DFT results

Crystal & Space group & System & Theory & Remark & Result & experiment \\
\hline
Ru$_5$Co & R32, no. 155 & (10$\bar{1}$0) face, 8.0 Å thick & HSE06 & - & calculated band gap 0.00 eV & - \\
CaAu$_2$SiTe$_4$ & I222, no. 23 & - & r2SCAN+rVV10 & - & hole mass (along b) 0.46 m_e; hole mass (along c) 0.49 m_e; hole mass (along a) 2.7 m_e & - \\
Zr$_6$Pt$_{16}$Al$_7$ & Fm$\bar{3}$m, no. 225 & - & r2SCAN & - & bulk modulus 200 GPa & - \\
Y$_8$RhPd$_2$ & C2/m, no. 12 & - & r2SCAN & - & elastic constant (C46) 5.2 GPa & - \\
BiTeO$_4$ & Cc, no. 9 & - & r2SCAN & - & electron Frohlich coupling 2.63; electron polaron binding 144 meV; electron polaron mass 1.6 m_e; hole Frohlich coupling 3.58; hole polaron binding 199 meV; mean longitudinal polar phonon 53 meV & - \\
chalcopyrite AgInTe$_2$ & - & - & r2SCANh & - & calculated band gap 1.08 eV & band gap 0.95 eV (chalcopyrite) \\
Sc4Te5Se & C2/m & - & r2SCAN+rVV10 & - & states at Fermi level with spin-orbit coupling 0.17 per eV per atom & - \\
Hf4PdC3 & P63/mmc & - & r2SCAN & - & density 12.62 g/cm³; energy above competing phases 51 meV/atom; cohesive energy 7.51 eV/atom; states at Fermi level 0.37 per eV per atom & - \\
GaGeI & Cmcm, no. 63 & - & r2SCAN+rVV10 & - & mean electron mass 0.22 electron masses & - \\
β-CuNb$_2$O$_6$ & - & - & r2SCAN & - & mean Bader basin volume (Cu) 9.2 Å³; mean Bader basin volume (Nb) 9.2 Å³; mean Bader basin volume (O) 12.3 Å³ & - \\
Y3Mg3AuZn2 & P-62m & - & r2SCAN & - & elastic constant (C11) 98.6 GPa; elastic constant (C12) 37.0 GPa; elastic constant (C13) 56.4 GPa; elastic constant (C33) 79.3 GPa; elastic constant (C44) 52.8 GPa & - \\
Mg6Rh2Ag & P-3m1 & - & r2SCAN & - & resistivity times mean free path along worst axis 12.1 ×10⁻¹⁶ Ω m² & - \\
In4PAs2Sb & R3m & - & PBEsol & - & bulk modulus 53 GPa & - \\
Ag$_2$HfSeO$_6$ & Fm$\bar{3}$m, no. 225 & - & HSE06 & doubtful & mean electron mass 0.45 electron masses & - \\
Zn$_3$MnS$_4$ & P$\bar{4}$3m, no. 215 & - & r2SCAN & - & shear modulus 29.6 GPa; Young's modulus 78.4 GPa; Poisson ratio 0.32; density 3.91 g/cm³; hydrostatic bulk modulus 73.6 GPa; universal anisotropy index 0.86 & - \\
C54 TiGe$_2$ & - & (100) biaxial strain, ε$_∥$ = +2%, ε$_⊥$ = 0 & HSE06 & - & lowest optical phonon at the zone centre (negative if imaginary) 92.05 cm⁻¹ & - \\
GaBr$_2$ & C2/m, no. 12 & 6 GPa & rev-vdW-DF2 & - & volume 25.9 Å³ per atom & - \\
Ag$_2$NiGaF$_8$ & P2/m, no. 10 & - & r2SCAN+U shifted to the HSE06 gap & - & refractive index at long wavelengths 2.27; electronic permittivity 5.17; refractive index at 589 nm 1.71; birefringence at long wavelengths 1.513; birefringence at 589 nm 0.874; onset of direct absorption at 1 per μm 0.74 eV & - \\
InW$_3$Te$_3$ & P6$_3$/m, no. 176 & - & r2SCAN+rVV10 & - & reflectance (450 nm) 46 %; reflectance (550 nm) 48 %; reflectance (633 nm) 47 %; reflectance (650 nm) 47 % & - \\
Ag2InGaTe4 & I-4 & - & r2SCAN+rVV10 & - & highest phonon frequency 208 cm-1; highest longitudinal phonon frequency at gamma 208 cm-1; mean phonon frequency 110 cm-1; Debye temperature of the mean phonon frequency 210 K; widest phonon gap 21 cm-1; zero point energy 20.4 meV/atom & - \\
Li2Si3O7 & Pbcm & at 600 K & r2SCAN & - & lattice thermal conductivity within one 100 nm grain (a) 2.2 W/(m K); lattice thermal conductivity within one 100 nm grain (b) 2.9 W/(m K); lattice thermal conductivity within one 100 nm grain (c) 2.6 W/(m K) & - \\
full-Heusler TiFe$_2$Si & - & (110) face, 8.0 Å thick & PBEsol & - & calculated band gap 0.00 eV & TiFe2Si (full Heusler L2_1, Fm-3m): band gap 0.4 eV (film, 300 K, optical absorption) \\
LaY$_2$MgN & P4/mmm, no. 123 & - & r2SCAN & - & electrons per atom (filled shells, N 2p) 4.1; band centre from the Fermi level (filled shells, N 2p) -3.33 eV & - \\
MgSnSi2O6 & - & neutral Mg-on-Si antisite in a sheet, 30-atom cell & LDA & doubtful & ionization potential 4.60 eV & - \\
Na2Cu(OH)4 & Pna21, #33 & - & r2SCAN+U & - & Curie temperature 12 K; mean field temperature 21 K; Curie Weiss temperature 21 K; magnon bandwidth 21 meV; spin wave stiffness 23 meV Å²; exchange stiffness 0.09 pJ/m & - \\
Fe2Pt3 & Fdd2 & - & r2SCAN & - & states at the Fermi level 0.65 per eV per atom & - \\
TbRhGe & Pnma & - & r2SCAN & - & field gradient Vzz (Rh) 5.05 ×10²¹ V/m²; field gradient's asymmetry (Rh) 0.42; field gradient Vzz (Ge) 3.66 ×10²¹ V/m²; field gradient's asymmetry (Ge) 0.33; quadrupole coupling size (Ge) 17.3 MHz; highest NQR line (Ge) 2.86 MHz & - \\
Pd5Pt5Cu2 & C2/m & - & r2SCAN & - & interband ε2 (0.5 eV) 155; interband ε2 (0.75 eV) 90; interband ε2 (1 eV) 63; interband ε2 (1.25 eV) 42; interband ε2 (1.5 eV) 31; interband ε2 (2 eV) 20 & - \\
Nb$_3$V$_3$Sn$_2$ & R32, no. 155 & - & r2SCAN & - & states at Fermi level with spin-orbit coupling 0.76 per eV per atom & - \\
Al$_2$TaC$_3$ & P$\bar{3}$m1, no. 164 & - & WC & - & density of states within about 0.2 eV of the Fermi level 0.302 states/eV per atom & - \\
Zr2TeSe2 & Immm & - & r2SCAN+rVV10 & - & energy of formation -1.34 eV per atom & - \\
Na$_3$AlV$_2$O$_8$ & P$\bar{3}$m1, no. 164 & - & r2SCAN & - & quadrupole coupling size (V) 5.92 MHz; highest NQR line (V) 1.27 MHz & - \\